Calculated properties

| compound | space group | system | functional | volume [Å³ per atom] | experiment |
|---|---|---|---|---|---|
| tetragonal MgMnSe2 | P-4m2, #115 | at 6 GPa | DFT-PBEsol | 23 | - |
| trigonal Mg2Al2S5 | P-3m1, #164 | - | optB86b-vdW | 20 | - |
| hexagonal Mn4AlC2As | P-6m2, #187 | without spin polarization | DFT-HSE06 | 10 | - |
| tetragonal ZrTaCo2Ir2Zn2 | P-4m2, #115 | - | DFT-r2SCAN | 15 | - |
| hexagonal La3Sn | P63/mmc, #194 | - | DFT-r2SCAN | 32 | La3Sn (Pm-3m): volume = 33.65 Å³/atom (diffraction) |
| Nb14MoZn | P4/mmm | - | DFT-r2SCAN | 18 | - |
| monoclinic Sc6BiSb2Te3 | C2/m, #12 | - | r2SCAN+rVV10 | 25 | - |
| orthorhombic Li3FeN2 | Ibam, #72 | - | DFT-r2SCAN | 9 | - |
| Ta2PtCu3 | R-3m | - | PET-OMat-S (machine-learned potential) | 14 | - |
| monoclinic In2SiS5 | C2/m, #12 | without spin polarization | r2SCAN+rVV10 | 22 | - |
| 3R-MoS2 | R3m | at 1 GPa | HSE06+D3(BJ) | 16 | MoS2 (R3m) at ambient pressure: volume = 17.73 Å³/atom (diffraction) |
| orthorhombic CeNi | Cmcm, #63 | ε_[010] = +1%, uniaxial | DFT-PBEsol | 19 | - |
| C16H6F10N2 | P-1 | - | r2SCAN+rVV10 | 10 | volume = 11.07 Å³/atom (153 K, diffraction) |
| rhombohedral HfSTe | R-3m, #166 | at 2 GPa | rev-vdW-DF2 | 25 | - |
| CsTl2LaF6 | R3 | - | DFT-r2SCAN | 23 | - |
| LiZr3Te6 | P-3m1 | - | r2SCAN+rVV10 | 28 | - |
| monoclinic AgSbSe2F6 | C2/c, #15 | - | DFT-r2SCAN | 18 | volume = 18.30 Å³/atom (173 K, diffraction) |
| rhombohedral CsKBr2 | R-3m, #166 | - | DFT-r2SCAN | 42 | - |
| trigonal Rb3Mn2GeCl9 | P-3m1, #164 | - | r2SCAN+U+rVV10 | 26 | - |
| Ta2NbV3Mn6 | Cmmm | +1% biaxial strain in the (010) plane | DFT-PBEsol | 13 | - |
| rhombohedral Nb2CSe2 | R-3m, #166 | initialized in the C2/m phase | HSE06+D3(BJ) | 16 | - |
| orthorhombic BaHoCo4O7 | Cmc21, #36 | - | r2SCAN+U | 14 | - |
| SmAgPb | P63mc | - | PET-OMat-S (machine-learned potential) | 26 | - |
| Rb3Zn2CoF9 | P-3m1 | - | r2SCAN+U | 14 | - |
| Fr2NbAt6 | I4/mmm | - | r2SCAN+rVV10 | 46 | - |
| cubic CuPdAs | F-43m, #216 | - | DFT-HSE06 | 16 | - |
| orthorhombic Ni2HfO5 | Pnnm, #58 | - | r2SCAN+U | 10 | - |
| B-Ta2O5 | C2/c, #15 | ε_[100] = +2.25%, uniaxial | TM | 12 | unstrained Ta2O5 (Pmmm): volume = 12.73 Å³/atom (diffraction) |
| rhombohedral Ca3Ni6PdB2 | R-3m, #166 | - | DFT-r2SCAN | 14 | - |
| monoclinic La4Pd2Au5 | P2/m, #10 | - | DFT-r2SCAN | 25 | - |
| tetragonal ZnCoS2 | P-4m2, #115 | - | DFT-r2SCAN | 19 | - |
| monoclinic CaMoN3 | C2/m, #12 | - | DFT-HSE06 | 14 | - |